Simulation summary

## Ti<sub>3</sub>ZrN<sub>4</sub> (Pmmm)
PBEsol+DMFT results
Sommerfeld coefficient: 8.600 mJ/(mol K²)

## PaYCeO<sub>6</sub> (Imm2)
r2SCAN, quasi-harmonic to first order, at constant pressure, with the electrons' part, if any results
r2SCAN-calculated heat capacity Cp at room temperature: 185.4 J/(mol K)

## Nb4WAl (C2/m)
PBEsol+DMFT results
Sommerfeld coefficient: 16.932 mJ/(mol K²)

## Ni<sub>6</sub>MoMg (P4/mmm)
DFT-r2SCAN results
energy above the convex hull: 16 meV/atom
cohesion energy: 4.48 eV atom⁻¹
electronic DOS g(E<sub>F</sub>): 0.24 per eV per atom
unenhanced Sommerfeld coefficient γ: 4.48 mJ/(mol K²)
density: 8.46 g/cm³

## Ga<sub>2</sub>Fe<sub>2</sub>La<sub>2</sub>C (C2/m)
DFT-r2SCAN results
energy above the convex hull: 81 meV/atom
cohesion energy: 4.72 eV atom⁻¹
electronic DOS g(E<sub>F</sub>): 0.25 per eV per atom
unenhanced Sommerfeld coefficient γ: 4.06 mJ/(mol K²)
density: 6.65 g/cm³

## thortveitite-type cadmium pyrovanadate (Cd2V2O7)
DFT-r2SCAN results
isochoric molar heat capacity at 50 K: 50 J/(mol K)
isochoric molar heat capacity at 100 K: 107 J/(mol K)
isochoric molar heat capacity at 200 K: 174 J/(mol K)
isochoric molar heat capacity at 298 K: 208 J/(mol K)
isochoric molar heat capacity at 600 K: 251 J/(mol K)
isochoric molar heat capacity at 1000 K: 265 J/(mol K)
experiment: heat capacity 223 J/(mol K) (320 K, differential scanning calorimetry)

## Cu<sub>7</sub>Pt<sub>4</sub>Rh (P-3m1)
DFT-r2SCAN results
energy above the convex hull: 53 meV/atom
cohesion energy: 4.72 eV atom⁻¹
electronic DOS g(E<sub>F</sub>): 0.47 per eV per atom
unenhanced Sommerfeld coefficient γ: 13.3 mJ/(mol K²)
density: 13.93 g/cm³
ΔH<sub>f</sub> (incl. SOC): -0.098 eV atom⁻¹

## Sr3Fe2Cu2As4 (P2/c)
DFT-r2SCAN results
energy above the convex hull: 43 meV/atom
cohesion energy: 3.85 eV atom⁻¹
electronic DOS g(E<sub>F</sub>): 0.17 per eV per atom
unenhanced Sommerfeld coefficient γ: 4.4 mJ/(mol K²)
density: 5.53 g/cm³

## Ru<sub>7</sub>TiO<sub>16</sub> (Immm)
r2SCAN, harmonic results
DFT (r2SCAN) vibrational entropy at T = 298 K: 386 J/(mol K)
maximum Γ-point phonon frequency ω<sub>max</sub> (r²SCAN, no non-analytic term correction): 729 1/cm
wavenumber of the largest imaginary mode at the r²SCAN level (written as negative, 0 if absent): 0 1/cm
lowest Γ-point optical phonon frequency (r2SCAN, negative if imaginary): 88 1/cm
centre of gravity of the r²SCAN vibrational density of states: 392 1/cm
ZPVE (r²SCAN): 72.9 meV/atom

## amorphous Al<sub>0.31</sub>Ta<sub>0.26</sub>Hf<sub>0.23</sub>La<sub>0.2</sub>O<sub>x</sub>
r2SCAN+rVV10 results
remark: a learned potential made the glass
lattice vibrational entropy at room temperature: 2.36 k_B per atom
ZPE: 72.4 meV/atom

## GaFe<sub>2</sub>Sc<sub>6</sub> (Immm)
DFT-r2SCAN results
energy above the convex hull: 54 meV/atom
cohesion energy: 4.22 eV atom⁻¹
electronic DOS g(E<sub>F</sub>): 0.78 per eV per atom
unenhanced Sommerfeld coefficient γ: 16.56 mJ/(mol K²)
density: 4.14 g/cm³

## NiAl<sub>4</sub> (C2/m)
PBEsol+DMFT results
Sommerfeld coefficient: 4.160 mJ/(mol K²)

## Al<sub>4</sub>Pt<sub>3</sub>Ni<sub>3</sub>Co<sub>2</sub> (Pm)
PBEsol+DMFT results
Sommerfeld coefficient: 42.40 mJ/(mol K²)

## Ca4SiGe (R-3m)
DFT-r2SCAN results
frequency of the lowest Γ-point optical mode (negative values denote imaginary frequencies): 105.0 1/cm
isotropically averaged linear thermal expansion coefficient (TEC) at room temperature: 13.53 10⁻⁶/K
Grüneisen parameter at room temperature: 1.230
C<sub>p</sub> at room temperature: 143.82 J/(mol K)
standard entropy at 298.15 K: 199.86 J/(mol K)

## NiHfAs<sub>2</sub> (P6<sub>3</sub>/mmc)
PET-MAD, harmonic, on a structure that the potential relaxed and DFT didn't results
edge ratio ν<sub>high</sub>/ν<sub>low</sub> of the lowest-lying vibrational band gap predicted by an ML potential (1 for a gapless spectrum): 1.04
zero-point energy from a machine-learned potential: 30.4 meV/atom
MLIP vibrational entropy S<sub>vib</sub> at 298 K: 134.0 J/(mol K)

## Be2PN3 (Cmc21)
PET-OMAD-S (machine-learned potential) results
frequency of the lowest Γ-point optical mode (negative values denote imaginary frequencies): 299.9 1/cm
isotropically averaged linear thermal expansion coefficient (TEC) at room temperature: 3.832 10⁻⁶/K
Grüneisen parameter at room temperature: 0.951
C<sub>p</sub> at room temperature: 75.36 J/(mol K)
standard entropy at 298.15 K: 40.950 J/(mol K)
experiment: linear thermal expansion coefficient 6.5 10⁻⁶/K (323 to 1173 K, high-temperature powder X-ray diffraction under Ar)

## CoAl2Si2 (C2/m)
PBEsol+DMFT at 600 K with a fixed double counting results
relative DMFT spectral weight of the magnetic ions at the poorer gap edge (taken as 0 for no gap or a gap set by a wide band): 0.00 %
electronic heat capacity coefficient by DMFT: 3.5 mJ/(mol K²)

## Au2NbAl (P4/mmm)
DFT-r2SCAN results
energy above the convex hull: 63 meV/atom
cohesion energy: 4.48 eV atom⁻¹
electronic DOS g(E<sub>F</sub>): 0.50 per eV per atom
unenhanced Sommerfeld coefficient γ: 4.76 mJ/(mol K²)
density: 12.79 g/cm³
ΔH<sub>f</sub> (incl. SOC): -0.292 eV atom⁻¹

## Sn<sub>2</sub>CaO<sub>5</sub> (P-1)
DFT-r2SCAN results
isochoric molar heat capacity at 50 K: 22.4 J/(mol K)
isochoric molar heat capacity at 100 K: 63.2 J/(mol K)
isochoric molar heat capacity at 200 K: 121.6 J/(mol K)
isochoric molar heat capacity at 298 K: 153.6 J/(mol K)
isochoric molar heat capacity at 600 K: 185.6 J/(mol K)
isochoric molar heat capacity at 1000 K: 194.4 J/(mol K)

## RhNaSe<sub>2</sub> (R-3m), (11-20) surface, t<sub>film</sub> = 3.8 Å
PBEsol+DMFT results
Sommerfeld coefficient: 9.468 mJ/(mol K²)

## Pd<sub>2</sub>NiSe<sub>6</sub> (C2/m)
r2SCAN+rVV10 results
energy above the convex hull: 41 meV/atom
cohesion energy: 3.62 eV atom⁻¹
electronic DOS g(E<sub>F</sub>): 0.27 per eV per atom
unenhanced Sommerfeld coefficient γ: 5.76 mJ/(mol K²)
density: 6.56 g/cm³

## NiIr3O6 (P2/m)
DFT-r2SCAN results
energy above the convex hull: 147 meV/atom
cohesion energy: 5.10 eV atom⁻¹
electronic DOS g(E<sub>F</sub>): 0.29 per eV per atom
unenhanced Sommerfeld coefficient γ: 6.9 mJ/(mol K²)
density: 11.07 g/cm³
ΔH<sub>f</sub> (incl. SOC): -0.822 eV atom⁻¹

## TaNi2Ga (Fm-3m)
PBEsol+DMFT results
Sommerfeld coefficient: 5.152 mJ/(mol K²)

## Nb<sub>3</sub>Ta<sub>2</sub>B<sub>6</sub> (Cmmm)
DFT-r2SCAN results
energy above the convex hull: 1 meV/atom
cohesion energy: 7.43 eV atom⁻¹
electronic DOS g(E<sub>F</sub>): 0.24 per eV per atom
unenhanced Sommerfeld coefficient γ: 6.3 mJ/(mol K²)
density: 9.92 g/cm³
ΔH<sub>f</sub> (incl. SOC): -0.854 eV atom⁻¹

## RhNiMgSb (F-43m)
DFT-r2SCAN results
energy above the convex hull: 143 meV/atom
cohesion energy: 3.93 eV atom⁻¹
electronic DOS g(E<sub>F</sub>): 0.60 per eV per atom
unenhanced Sommerfeld coefficient γ: 5.68 mJ/(mol K²)
density: 8.47 g/cm³
ΔH<sub>f</sub> (incl. SOC): -0.334 eV atom⁻¹

## Sc3MnPd2 (Pmmm)
DFT-r2SCAN results
energy above the convex hull: 33 meV/atom
cohesion energy: 4.54 eV atom⁻¹
electronic DOS g(E<sub>F</sub>): 0.68 per eV per atom
unenhanced Sommerfeld coefficient γ: 9.60 mJ/(mol K²)
density: 6.13 g/cm³

## NbZnNO (P4/nmm)
PBEsol+DMFT results
Sommerfeld coefficient: 0.516 mJ/(mol K²)

## rhombohedral AlBiO<sub>3</sub> (R3c)
DFT-r2SCAN results
isochoric molar heat capacity at 50 K: 17.5 J/(mol K)
isochoric molar heat capacity at 100 K: 37.5 J/(mol K)
isochoric molar heat capacity at 200 K: 74.0 J/(mol K)
isochoric molar heat capacity at 298 K: 95.0 J/(mol K)
isochoric molar heat capacity at 600 K: 115.5 J/(mol K)
isochoric molar heat capacity at 1000 K: 121.5 J/(mol K)

## Fe<sub>4</sub>ScAs<sub>2</sub> (P4<sub>2</sub>/mnm)
PBEsol+DMFT results
Sommerfeld coefficient: 51.478 mJ/(mol K²)

## Pt<sub>5</sub>PdCo<sub>2</sub> (I4/mmm), +2.4% axial strain in the [001] direction
PBEsol+DMFT results
Sommerfeld coefficient: 194.40 mJ/(mol K²)

## AuNiCa (Imma)
DFT-r2SCAN results
energy above the convex hull: 132 meV/atom
cohesion energy: 3.82 eV atom⁻¹
electronic DOS g(E<sub>F</sub>): 0.39 per eV per atom
unenhanced Sommerfeld coefficient γ: 2.76 mJ/(mol K²)
density: 9.13 g/cm³
ΔH<sub>f</sub> (incl. SOC): -0.458 eV atom⁻¹

## Sc2TaFe (Imm2)
DFT-r2SCAN results
energy above the convex hull: 156 meV/atom
cohesion energy: 5.08 eV atom⁻¹
electronic DOS g(E<sub>F</sub>): 0.66 per eV per atom
unenhanced Sommerfeld coefficient γ: 6.20 mJ/(mol K²)
density: 7.36 g/cm³
ΔH<sub>f</sub> (incl. SOC): 0.088 eV atom⁻¹